Computed values

| compound | symmetry | measured | theory | result |
|---|---|---|---|---|
| defect chalcopyrite CdAl2S4 | I-4 | density = 3.06 g/cm³ (thiogallate) | r2SCAN | density 3.07 g/cm³; energy above competing phases -42 meV/atom; cohesive energy 4.03 eV/atom |
| TiRh6B3 | P63mc, No. 186 | - | PBEsol | density 10.01 g/cm³; states at Fermi level 0.76 per eV per atom |
| ordered Sr0.5Ca0.5O | I41/amd, No. 141 | - | r2SCAN+rVV10 | density 4.32 g/cm³; energy above competing phases 35 meV/atom; cohesive energy 5.59 eV/atom |
| Zr2Mn3Co3Ir2 | R3m, No. 160 | - | r2SCAN | density 10.30 g/cm³; cohesive energy 5.40 eV/atom; states at Fermi level 0.33 per eV per atom |
| ZrTiAl | P63/mmc, No. 194 | - | r2SCAN | density 4.96 g/cm³; cohesive energy 5.02 eV/atom; states at Fermi level 0.927 per eV per atom |
| Ti2ZnB2 | P-6m2, No. 187 | - | PBE | density 5.02 g/cm³; energy above competing phases 71 meV/atom; cohesive energy 5.49 eV/atom; states at Fermi level 0.66 per eV per atom |
| La4C2IBr4 | Immm, No. 71 | - | r2SCAN+rVV10 | density 5.45 g/cm³; energy above competing phases 10 meV/atom; cohesive energy 5.24 eV/atom; states at Fermi level 0.19 per eV per atom |
| TlTiCl3 | C2/c, No. 15 | - | r2SCAN+U+rVV10 | density 4.68 g/cm³; energy above competing phases -12 meV/atom |
| CaCu4P2 | R-3m, No. 166 | - | r2SCAN+rVV10 | density 5.81 g/cm³; energy above competing phases 41 meV/atom; cohesive energy 4.17 eV/atom; states at Fermi level 0.19 per eV per atom |
| half-Heusler ScPtSb | F-43m | - | r2SCAN+rVV10 | density 9.47 g/cm³; energy above competing phases -250 meV/atom; cohesive energy 5.67 eV/atom |
| PbGeF6 | Fm-3m, No. 225 | - | r2SCAN | density 4.26 g/cm³; cohesive energy 4.14 eV/atom |
| lead selenate | Pmn21, No. 31 | PbSeO4 (P21/c): density = 6.37 g/cm³ (293 K) | r2SCAN | density 5.97 g/cm³; energy above competing phases 31 meV/atom; cohesive energy 3.80 eV/atom |
| Rb2TlMgF6 | Fm-3m, No. 225 | - | r2SCAN+U | density 5.17 g/cm³ |
| Na2NiInF7 | Pnma, No. 62 | - | r2SCAN+U | density 4.19 g/cm³; energy above competing phases -10 meV/atom |
| BaCaCo2O5 | P4/nbm, No. 125 | - | r2SCAN+U+rVV10 | density 5.51 g/cm³; energy above competing phases 9 meV/atom |
| TaSeS | P3m1, No. 156 | - | rev-vdW-DF2 | density 7.78 g/cm³; energy above competing phases 30 meV/atom; states at Fermi level 0.58 per eV per atom |
| RbCaI3 | Cmcm, No. 63 | - | r2SCAN | density 3.96 g/cm³; energy above competing phases -8 meV/atom; cohesive energy 3.14 eV/atom |
| La2NiWO6 | P-1, No. 2 | - | r2SCAN+U | density 8.08 g/cm³; energy above competing phases 157 meV/atom |
| Ni6Si2As | P-62m, No. 189 | - | r2SCAN | density 8.00 g/cm³; cohesive energy 4.86 eV/atom; states at Fermi level 0.28 per eV per atom |
| CsBiSb | C2/m | - | r2SCAN+rVV10 | density 5.52 g/cm³; energy above competing phases 61 meV/atom; cohesive energy 2.40 eV/atom |
| hexagonal delafossite ScCuO2 | - | a = 3.216, c = 11.407 Å (100 K, diffraction) | PBEsol | density 4.626 g/cm³; mean distance to the nearest neighbour 1.890 Å; lattice constant a 3.208 Å; lattice constant c 11.32 Å; mean distance from the Cu site to its 2 nearest neighbours 1.817 Å |
| KCuMnS2 | Cccm, No. 66 | - | r2SCAN | density 3.62 g/cm³; energy above competing phases 7 meV/atom; cohesive energy 3.81 eV/atom |
| ScMoB3 | I41/amd, No. 141 | - | r2SCAN | density 5.81 g/cm³; cohesive energy 6.37 eV/atom; states at Fermi level 0.15 per eV per atom |
| Ba2CrSbO6 | R3m, No. 160 | - | r2SCAN | density 6.52 g/cm³; energy above competing phases -17 meV/atom; cohesive energy 5.22 eV/atom |